First-principles data

## tetragonal intermetallic LaAg4Cd8 (I4/mcm)
DFT-PBEsol results
total magnetic moment per atom: 0.0 μB/atom

## orthorhombic scandium ruthenium arsenide Sc6Ru5As (Immm)
DFT-r2SCAN results
avg. Im ε_inter for λ from 800 to 2500 nm: 42

## Ba2ZnIn2 (C2/m)
DFT-r2SCAN results
bulk elastic modulus: 27 GPa

## orthorhombic BaAgScTe2Se (Cmcm), V_{Se} defect
r2SCAN+rVV10 with HSE06 band edges results
remark: further charges may be stable; By its imaginary polar vibration the perfect crystal would distort at 0 K, and these numbers are for the undistorted form
emission linewidth at 300 K for electron capture by the +1 charge state: 0.33 eV

## hexagonal intermetallic HoGa2 (P6/mmm)
DFT-r2SCAN results
Drude plasma frequency: 4.97 eV
root mean square (RMS) electron velocity on the Fermi surface: 7.36 ×10⁵ m/s
electrical resistivity times electron MFP: 15.2 ×10⁻¹⁶ Ω m²
smallest intraband plasma frequency: 4.35 eV
ħω_p (max): 5.25 eV
product of resistivity and electron mean free path along the most favourable axis: 14.0 ×10⁻¹⁶ Ω m²

## chalcopyrite AgAlSe2 (I-42d), Be substituting for Ag, 1 in 8
DFT-HSE06 results
calculated largest energy gap near the Fermi level: 2.155 eV
calculated energy gap between occupied and unoccupied states: 0.000 eV
lab value: undoped AgAlSe2 (I-42d): band gap = 2.55 eV

## hexagonal iron indium oxide FeInO3 (P63mc)
r2SCAN+U results
D_calc: 6.14 g/cm³
ΔE vs. competing phases: 31 meV atom⁻¹

## Zr3Al3C5 (0001) grown on Ga2AsP (100) [zincblende (110)]
r2SCAN+rVV10 results
closest atomic contact across the interface: 2.36 Å
interface dipole Δ: -1.63 eV

## TiS2/SnSe monolayer contact
r2SCAN+rVV10 results
unrelaxed W_sep: 0.405 J/m2
interfacial separation d_int: 3.06 Å
contact work function: 5.91 eV
VL shift on addition of the two-dimensional layer: -1.04 eV

## trigonal Rb3Sr(BO3)2 (P-3m1)
DFT-r2SCAN results
ΔH_f: -2.3 eV per atom

## Cmcm Sr2Ta2O7(010) on P3121 Se(10-10)
r2SCAN+rVV10 with HSE06 band edges results
band offset VBM(film) − VBM(substrate): -1.31 eV
band offset CBM(film) − CBM(substrate): 1.47 eV

## rhombohedral NiSiO3 (R-3)
DFT-PBEsol results
mean atomic volume: 9 Å3/atom

## tetragonal potassium copper oxide KCuO (I4/mmm)
DFT-r2SCAN results
bulk elastic modulus: 36 GPa

## monoclinic Pt(NH3)4Cl2·4NH3 (P21/c)
r2SCAN+rVV10 results
NN N–H separation: 1.02 Å
NN Pt–N separation: 2.05 Å
NN H–Cl separation: 2.29 Å

## triclinic intermetallic Ni7Cu4Zn (P-1)
DFT-r2SCAN results
ΔH_f: 0.0 eV per atom

## monoclinic C12H14O4Zn (Cc)
r2SCAN+rVV10 results
11 component of the elastic stiffness tensor in Voigt notation: 53.8 GPa
12 component of the elastic stiffness tensor in Voigt notation: 17.6 GPa
13 component of the elastic stiffness tensor in Voigt notation: 29.3 GPa
22 component of the elastic stiffness tensor in Voigt notation: 22.0 GPa
23 component of the elastic stiffness tensor in Voigt notation: 11.7 GPa
33 component of the elastic stiffness tensor in Voigt notation: 38.9 GPa

## triclinic C16H28Cl2N4PdS2 (P-1)
r2SCAN+rVV10 results
ΔE_hull: 186 meV atom⁻¹
E_coh per atom: 4.32 eV per atom
D_calc: 1.65 g/cm³

## InN1−xPx (x = 0.033) (P63mc), randomly substituted solid solution
DFT-r2SCAN results
mean atomic volume: 16 Å3/atom

## cubic potassium silver copper fluoride K4AgCu3F12 (Im-3m)
DFT-r2SCAN results
calculated band gap: 0.3 eV

## orthorhombic cesium yttrium cobalt sulfide CsYCoS3 (Cmcm)
r2SCAN+rVV10 results
average Bader volume per Cs atom: 36.4 Å3
average Bader volume per Y atom: 14.1 Å3
average Bader volume per Co atom: 12.8 Å3
average Bader volume per S atom: 31.5 Å3

## orthorhombic erbium iridium germanide ErIrGe (Pnma)
DFT-r2SCAN results
remark: metallic, and in good metals electrons carry most of the heat
ratio of bulk to shear moduli (K/G): 2.06
compressional wave velocity: 4.36 km s⁻¹
sound velocity v_T (shear mode): 2.37 km s⁻¹
average sound speed v_avg: 2.64 km s⁻¹
Debye temperature (Θ_D): 299 K
minimum phonon thermal conductivity: 0.73 W m-1 K-1

## orthorhombic Y2TiO5 (Pnma)
DFT-HSE06 results
high-frequency relative permittivity: 3.86
min. optical phonon freq. (Γ point): 88 cm⁻¹
highest zone-centre vibrational frequency including the LO shift: 905 cm⁻¹

## Mo (Im-3m), (211) surface, ending in Mo over Mo
DFT-r2SCAN results
surface energy σ: 3.1 J/m2
lab value: Mo (bcc, Im-3m): mean surface energy = 2.2 J/m²

## monoclinic CaTe2O5 (C2/c)
DFT-PBEsol results
calculated direct band gap: 3.251 eV